formula & symmetry & system & functional & result & lab value \\
\hline
B1 MgSe & - & - & PBEsol & lattice parameter along the a axis 5.447 angstrom; calculated density 4.244 g/cm3; mean nearest-neighbor separation 2.724 angstrom; mean Se–neighbor distance (6 nearest neighbors) 2.724 angstrom & a = 5.45 Å (rock-salt, 298 K), density 4.21 g/cm³ (rock salt) \\
LaKS₂ & R3̄m & (0001) biaxial strain, ε = +4.5% & PBEsol & lattice parameter along the a axis 4.433 angstrom; unit cell dimension c 20.86 angstrom; calculated density 3.397 g/cm3; mean nearest-neighbor separation 3.015 angstrom; shortest bond length from K to its first coordination sphere 3.286 angstrom; maximum distance from K to its first-shell neighbors 3.286 angstrom & unstrained LaKS2 (R-3m): a = 4.265, c = 21.929 Å (300 K, diffraction) \\
Zn6S5Se & Cm & Sb substituting for S (site 1 of 5), 1 in 10 & PBE & lattice parameter along the a axis 20.55 angstrom; b lattice parameter 3.911 angstrom; unit cell dimension c 6.781 angstrom; average distance from the impurity site to the 4 nearest atoms 2.569 angstrom; change in cell volume per atom 3.445 % & - \\
rock-salt CsH & Fm3̄m & - & PBEsol & lattice parameter along the a axis 6.259 angstrom; calculated density 3.627 g/cm3; mean nearest-neighbor separation 3.130 angstrom; mean H–neighbor distance (6 nearest neighbors) 3.130 angstrom & a = 6.38 Å (NaCl type (B1)), density 3.42 g/cm³ (rock salt, direct determination) \\